{"compound": "Zn2Mo3O8", "space_group": "#186", "method": "HSEsol", "lattice parameter a [Å]": 5.701, "c [Å]": 9.863, "measured": "a = 5.784, c = 9.9 Å (293 K, diffraction)"}
{"compound": "D03 Fe3Ga", "system": "Zn-for-Ga substitution, 1 of 8 replaced", "method": "r2SCAN", "lattice parameter a [Å]": 5.796, "mean distance between the dopant and its 8 nearest neighbours [Å]": 2.494, "ΔV_atom/V_atom [%]": 0.077}
{"compound": "La4AsS7", "space_group": "P-4m2", "method": "r2SCAN", "lattice parameter a [Å]": 4.034, "c [Å]": 16.98, "volumetric mass density [g/cc]": 5.138, "average distance from each atom to its closest neighbor [Å]": 2.915}
{"compound": "WNiAl", "space_group": "#65", "method": "r2SCAN", "lattice parameter a [Å]": 4.053, "b-axis lattice constant [Å]": 9.857, "c [Å]": 4.056, "volumetric mass density [g/cc]": 11.05, "average distance from each atom to its closest neighbor [Å]": 2.530}
{"compound": "PdGaAl", "space_group": "I4mm", "system": "Zn substituting for Ga, 1 in 9", "method": "r2SCAN", "lattice parameter a [Å]": 3.324, "c [Å]": 8.071, "mean distance between the dopant and its 10 nearest neighbours [Å]": 2.704, "ΔV_atom/V_atom [%]": -0.758}
{"compound": "Mn3Ta2O8", "space_group": "#88", "method": "LDA", "lattice parameter a [Å]": 11.014, "c [Å]": 9.641, "measured": "a = 11.213, c = 9.772 Å (tetragonal anion-deficient fluorite-related, single crystal, 100 K, single-crystal XRD)"}
{"compound": "Ga5AlAs2Sb4", "space_group": "#6", "method": "r2SCAN", "lattice parameter a [Å]": 7.329, "b-axis lattice constant [Å]": 4.239, "c [Å]": 10.36}
{"compound": "W2CoAl3", "space_group": "#166", "system": "+1.5% (0001) biaxial strain", "method": "r2SCAN", "lattice parameter a [Å]": 5.056, "c [Å]": 11.26, "volumetric mass density [g/cc]": 10.15, "average distance from each atom to its closest neighbor [Å]": 2.475, "shortest bond length from W to its first coordination sphere [Å]": 2.672, "maximum distance from W to its first-shell neighbors [Å]": 3.112}
{"compound": "C10H8Br2F2N2Pt", "space_group": "#2", "system": "under 0.5 GPa pressure", "method": "r²SCAN+rVV10", "lattice parameter a [Å]": 6.613, "b-axis lattice constant [Å]": 7.267, "c [Å]": 7.365, "volumetric mass density [g/cc]": 3.151, "average distance from each atom to its closest neighbor [Å]": 1.289}
{"compound": "Ti4NbCo5", "space_group": "#123", "system": "under 8 GPa pressure", "method": "PBEsol", "lattice parameter a [Å]": 2.847, "c [Å]": 15.19, "volumetric mass density [g/cc]": 7.808, "average distance from each atom to its closest neighbor [Å]": 2.488, "shortest bond length from Ti to its first coordination sphere [Å]": 2.423, "maximum distance from Ti to its first-shell neighbors [Å]": 2.978}
{"compound": "ordered Hf0.5Zr0.5NbSn", "space_group": "#107", "system": "Sb-for-Sn substitution (next to 4 Hf, 4 Nb and 1 Zr), 1 of 10 replaced", "method": "r2SCAN", "lattice parameter a [Å]": 4.051, "c [Å]": 15.39, "mean distance between the dopant and its 9 nearest neighbours [Å]": 2.916, "ΔV_atom/V_atom [%]": -0.065}
{"compound": "Hf2FeCo6", "space_group": "#12", "system": "+2% (010) biaxial strain", "method": "PBEsol", "lattice parameter a [Å]": 4.727, "b-axis lattice constant [Å]": 7.885, "c [Å]": 6.306, "volumetric mass density [g/cc]": 11.27, "average distance from each atom to its closest neighbor [Å]": 2.424, "shortest bond length from Fe to its first coordination sphere [Å]": 2.298}